We ran r2SCAN meta-GGA on SrHfF6 in Cmme (remark: has imaginary modes) and found that its electronic permittivity is 2.35, its ionic permittivity is 7.76, its refractive index is 1.53, its birefringence is 0.011, its reflectance below the gap is 0.044 and its electronic polarisability is 8.09 Å³ per formula unit.

When Bi2O2S in Pnnm is calculated with r2SCAN meta-GGA, the electronic permittivity is 9.23, the refractive index is 3.04, the birefringence is 0.279, the reflectance below the gap is 0.255, the electronic polarisability is 15.8 Å³ per formula unit and the highest polar longitudinal frequency is 544 cm-1.

We ran r2SCAN and r2SCAN+rVV10 on 1T-PtS2 in P-3m1 and found that its electronic permittivity is 14.9, its ionic permittivity is 1.28, its refractive index is 3.86, its birefringence is 1.031, its reflectance below the gap is 0.347 and its electronic polarisability is 11.0 Å³ per formula unit.

When Ca3Sb2Te2S4 in R-3m is calculated with HSE06 hybrid DFT, the electronic permittivity is 9.28, the refractive index is 3.05, the birefringence is 0.710, the reflectance below the gap is 0.256 and the electronic polarisability is 50.6 Å³ per formula unit.

We ran r2SCAN and HSE06 on Sr2ZnIrO6 in I4/m and found that its electronic permittivity is 5.58, its ionic permittivity is 17.8, its refractive index is 2.36, its birefringence is 0.017, its reflectance below the gap is 0.164 and its electronic polarisability is 17.8 Å³ per formula unit.

We ran HSE06 hybrid DFT on Tb2Ti2O5S2 in I4/mmm and found that its electronic permittivity is 5.62, its refractive index is 2.37, its birefringence is 0.025, its reflectance below the gap is 0.165 and its electronic polarisability is 23.7 Å³ per formula unit.

We ran HSE06, on the structure from r2SCAN+U on LaGd2CuO6 in P-1 and found that its electronic permittivity is 4.75.

When Ag3NbTe2Se2 in Cmm2 is calculated with HSE06 hybrid DFT, the electronic permittivity is 5.96, the refractive index is 2.44, the birefringence is 0.077, the reflectance below the gap is 0.175 and the electronic polarisability is 35.9 Å³ per formula unit.

We ran r2SCAN and HSE06 on PdGeTeO6 in P-31c and found that its electronic permittivity is 4.47, its ionic permittivity is 5.22, its refractive index is 2.11, its birefringence is 0.060, its reflectance below the gap is 0.128 and its electronic polarisability is 13.2 Å³ per formula unit.

When AgCoInF6 in P-31c is calculated with HSE06 hybrid DFT, the electronic permittivity is 2.30, the refractive index is 1.52, the birefringence is 0.051, the reflectance below the gap is 0.042 and the electronic polarisability is 9.54 Å³ per formula unit.

We ran r2SCAN and HSE06 on double perovskite LiLa2ReO6 and found that its electronic permittivity is 4.73, its ionic permittivity is 19.8, its refractive index is 2.17, its birefringence is 0.040, its reflectance below the gap is 0.137 and its electronic polarisability is 16.5 Å³ per formula unit.

When Ba6Hf5S16 in I4/mmm is calculated with r2SCAN and r2SCAN+rVV10, the electronic permittivity is 7.29, the ionic permittivity is 46.0, the refractive index is 2.70, the birefringence is 0.066, the reflectance below the gap is 0.211 and the electronic polarisability is 110 Å³ per formula unit.

We ran r2SCAN and r2SCAN+rVV10 on Ta2W2O11 in R-3m (remark: has imaginary modes) and found that its electronic permittivity is 4.02, its refractive index is 2.00, its birefringence is 0.118, its reflectance below the gap is 0.112, its electronic polarisability is 27.5 Å³ per formula unit and its highest polar longitudinal frequency is 1079 cm-1.

We ran r2SCAN shifted to the HSE06 gap on SrCa2IrO5 in Immm and found that its electronic permittivity is 15.1, its birefringence at long wavelengths is 3.911, its birefringence at 589 nm is 2.093, its onset of direct absorption at 1 per μm is 1.05 eV and its computed onset above band gap is 0.10 eV.

We ran r2SCAN and HSE06 on Y5Ru2O12 in C2/m and found that its electronic permittivity is 5.27, its ionic permittivity is 9.74, its refractive index is 2.29, its birefringence is 0.693, its reflectance below the gap is 0.154 and its electronic polarisability is 34.9 Å³ per formula unit.

When NaNpO2(CO3) in Pmn2_1 is calculated with HSE06 hybrid DFT, the electronic permittivity is 2.66, the refractive index is 1.63, the birefringence is 0.066, the reflectance below the gap is 0.058 and the electronic polarisability is 9.68 Å³ per formula unit.

When GaF2 in C2/c is calculated with HSE06 hybrid DFT, the electronic permittivity is 2.91, the refractive index is 1.71, the birefringence is 0.060, the reflectance below the gap is 0.068 and the electronic polarisability is 3.72 Å³ per formula unit.

We ran PBE+D3 on barite (BaSO4) and found that its electronic permittivity is 2.86.

When MgSiO3 (enstatite (orthorhombic), Pbca) is measured, the size of the birefringence is 0.009. When MgSiO3 (Pbca) is measured, the electronic permittivity is 2.66 (along c, 60 K, polarised infrared reflectance). When MgSiO3 (clinoenstatite) is measured, the refractive index is 1.654 (at 589 nm, single listed index). When high-pressure clinoenstatite (MgSiO3) in C2/c is calculated with r2SCAN meta-GGA, the electronic permittivity is 2.78, the ionic permittivity is 4.52, the refractive index is 1.67, the birefringence is 0.016, the reflectance below the gap is 0.063 and the electronic polarisability is 4.49 Å³ per formula unit.

We ran HSE06 hybrid DFT on Li6VCl8 in Fm-3m and found that its electronic permittivity is 2.89, its refractive index is 1.70, its birefringence is 0.000, its reflectance below the gap is 0.067 and its electronic polarisability is 24.9 Å³ per formula unit.

When brownmillerite-type Sr2MnGaO5 is calculated with HSE06 hybrid DFT, the electronic permittivity is 3.96, the refractive index is 1.99, the birefringence is 0.089, the reflectance below the gap is 0.109 and the electronic polarisability is 14.2 Å³ per formula unit.

When CrVO4-type VPO4 in Cmcm is calculated with PBEsol+U, the electronic permittivity is 4.07, the ionic permittivity is 4.95, the refractive index is 2.02, the birefringence is 0.204, the reflectance below the gap is 0.114 and the electronic polarisability is 7.77 Å³ per formula unit.

Experimentally, ZnS (phase not stated) has an electronic permittivity of 5.14 (298 K). Experimentally, ZnS (sphalerite, F-43m) has a refractive index of 2.37 (at 589 nm). Experimentally, ZnS (wurtzite, P63mc) has a size of the birefringence of 0.004 (single crystal, at 1400 nm). We ran r2SCAN meta-GGA on ZnS in P3m1 and found that its electronic permittivity is 5.41, its ionic permittivity is 3.06, its refractive index is 2.33, its birefringence is 0.011, its reflectance below the gap is 0.159 and its electronic polarisability is 5.56 Å³ per formula unit.

In experiments on CuCl (F-43m), the electronic permittivity is 3.57 (zincblende). When zinc-blende CuCl (on the r2SCAN structure) is calculated with r2SCAN with independent particles and G0W0's gap, the electronic permittivity is 4.16.